Simulation summary

NpCuFrTe$_{3}$ (Cmmm, no. 65) by r2SCAN+rVV10 => volume 35.8 A^3/atom
Bi$_{2}$CaSb$_{2}$O$_{9}$ (Fmm2, no. 42) by r²SCAN => formation energy per atom -1.75 eV atom⁻¹
AlYCaBaPo$_{5}$ (Cmc2$_{1}$, no. 36) by r2SCAN+rVV10 => calculated direct gap E$_{g}$^dir 1.18 eV
Cs2Ag2BrCl5 (I4mm) by HSEsol => calculated direct gap E$_{g}$^dir 0.40 eV, calculated density 4.29 g/cc, decomposition energy (negative if stable) 8 meV atom⁻¹
AuCsAsSe$_{3}$ (C2/m, no. 12) by HSE => calculated electronic band gap 1.25 eV
zincblende InP by LDA (remark: without LO-TO splitting) => highest-frequency Γ mode without LO–TO splitting 305 cm-1; vs experimental value: highest zone-centre phonon = 302 cm⁻¹ (zinc blende, confocal micro-Raman)
ZnCs3H5 (I4/mcm) by r2SCAN+rVV10 => calculated density 3.91 g/cc, decomposition energy (negative if stable) -2 meV atom⁻¹, cohesive energy E$_{c}$ 2.09 eV atom⁻¹
La$_{4}$B$_{5}$H$_{9}$O$_{10}$ (C2, no. 5) by HSE => calculated electronic band gap 5.63 eV